Calculated properties

HISS predicts that indium monosulfide in Pnnm (remark: doubtful: the result may owe much to the strain of another method's geometry) has a calculated minimum direct energy gap of 2.910 eV. When InS (Pnnm) is measured, the smallest direct gap is 2.58 eV (orthorhombic, single crystal, 10 K, optical absorption).